Task: estimate the PBEsol result for Mg2GeO4 (I-42d).
Answer: static dielectric constant ε0 9.9

Q: What does PBEsol give for rhombohedral HfTeCl2 (No. 160)?
A: The static dielectric constant ε0 is 25.1.

Q: What does r²SCAN give for monoclinic PbNa2GeSe4 (No. 8)?
A: The static dielectric constant ε0 is 25.4.

Task: estimate the r2SCAN and r2SCAN+rVV10 result for rhombohedral CsGeCl3.
Answer: static dielectric constant ε0 11.0

When Ga2CdS4 (I-4) is measured, the static permittivity is 9.6 (along c, 300 K).
Q: What does r²SCAN give for defect chalcopyrite Ga2CdS4 (No. 82)?
A: The static dielectric constant ε0 is 8.7.

Q: What does r²SCAN give for monoclinic AgPS2 (No. 15)?
A: The static dielectric constant ε0 is 9.4.

In experiments on GeO2 (P42/mnm), the static permittivity is 14.5 (single crystal, in the basal plane, infrared reflectance).
Task: estimate the r²SCAN result for monoclinic GeO2 (No. 5).
Answer: static dielectric constant ε0 4.9

Task: estimate the r2SCAN and r2SCAN+rVV10 result for vacancy-ordered double perovskite Rb2SnBr6 (Fm-3m) (remark: has imaginary modes).
Answer: static dielectric constant ε0 6.8

Experiment gives LaPO4 (P21/c) a static permittivity of 11.1 (ceramic, at microwave frequency).
Q: What does BLYP give for monoclinic LaPO4?
A: The static dielectric constant ε0 is 13.9.

Q: What does PBEsol give for monoclinic VScO4 (No. 13) (remark: doubtful: two programs disagree under PBEsol)?
A: The static dielectric constant ε0 is 42.5.

As measured, LiIO3 (P63) has a static permittivity of 6.6 (for longitudinal-wave transducer element).
Q: What does r2SCAN+D3 give for hexagonal LiIO3 (No. 173)?
A: The static dielectric constant ε0 is 7.7.

Q: What does PBEsol+U give for hexagonal EuCl3O12 (No. 176)?
A: The static dielectric constant ε0 is 7.8.

Q: What does r2SCAN+U and HSE06 give for trigonal CrNiAgF6 (No. 163)?
A: The static dielectric constant ε0 is 5.2.

Task: estimate the r2SCAN and r2SCAN+rVV10 result for Cs2TeO3 (P321).
Answer: static dielectric constant ε0 7.5

Task: estimate the r²SCAN result for monoclinic Zn2AgK3Se4 (No. 8).
Answer: static dielectric constant ε0 10.9

Q: What does r²SCAN give for orthorhombic AuCs3Ge4 (No. 59)?
A: The static dielectric constant ε0 is 11.5.

Task: estimate the PBEsol result for La3InS6 (R3).
Answer: static dielectric constant ε0 18.9

Q: What does PBEsol give for rhombohedral CdBaO2 (No. 166)?
A: The static dielectric constant ε0 is 26.5.

Task: estimate the r²SCAN result for orthorhombic PbSrGeO4 (No. 19).
Answer: static dielectric constant ε0 15.8

Q: What does PBEsol give for In3Ga2Al2P7 (I-4m2) (remark: doubtful)?
A: The static dielectric constant ε0 is 12.7.

Q: What does r2SCAN and r2SCAN+rVV10 give for rhombohedral Ca6N2Te3 (No. 167)?
A: The static dielectric constant ε0 is 13.8.

Q: What does r²SCAN give for FeB2 (Pnma)?
A: The static dielectric constant ε0 is 51.3.

Task: estimate the r2SCAN and HSE06 result for MnRh2S4 (Fd-3m).
Answer: static dielectric constant ε0 10.8

Q: What does PBEsol give for CdCl3 (C2)?
A: The static dielectric constant ε0 is 6.5.